Calculated properties

r²SCAN+rVV10 run on Cd2Se4Sn [I-4, #82] finished: volume = 28.2 Å³/atom
r²SCAN+rVV10 run on rock-salt SeSn finished: volume = 26.8 Å³/atom; vs observed: volume = 27.27 Å³/atom (diffraction)